First-principles data

1. NaYF<sub>4</sub> (sodium yttrium tetrafluoride) in #141: PBE ΔE<sub>f</sub> -3.68 eV per atom [lab value: NaYF4 (alloy, P-6): formation enthalpy -2311 kJ/mol (298 K, oxide melt solution calorimetry)]
2. As4 B3 Ga1 in #215: LDA calculated energy gap 0.38 eV
3. CaGa2As2 in R-3m: DD-r²SCANH with spin-orbit coupling excess of the smallest direct bandgap over the fundamental bandgap at the DD-r2SCANH level 0.05 eV
4. Pb<sub>2</sub>ScSbO<sub>6</sub> (lead scandium antimonate) in #146: HSE06 calculated energy gap 4.19 eV
5. Ag2 Be1 O4 Si1 in #82: HSE06 calculated energy gap 2.65 eV
6. HfTi2N3Br3 in Pmmn, gap: HSE06, wavelength: 589, thickness: 500: PBE with independent particles and HSE06's gap, at 589 nm refractive index at a wavelength of 589 nm 2.68, birefringence at 589 nm 0.549
7. Na1 Pb1 in #123: r2SCAN average volume per atom 27.9 A^3/atom [lab value: Na1 Pb1 (I41/acd): volume 31.04 Å³/atom (diffraction)]
8. S3 Se2 Te3 W4 in #6: LDA calculated highest occupied to lowest unoccupied eigenvalue gap 0.000 eV
9. CsRb2BiV2O8 in P-3m1: HSE06 calculated smallest direct band-gap energy E<sub>g</sub>,dir 4.68 eV
10. Bi1 Fe3 Sb1 Ti2 in #227: PBEsol density ρ 9.20 g/cm3, density of states at the Fermi energy 0.47 per eV per atom
11. Li4 P2 Zn1 in #160: LAK density ρ 2.57 g/cm3, E<sub>hull</sub> (compound itself excluded from the hull) 33 meV atom⁻¹
12. Ga3 Ta1 in #139, +1.2% biaxial strain parallel to (001): PBEsol (remark: doubtful) ρ × λ parallel to the c axis 30.96 10⁻¹⁶ Ω m²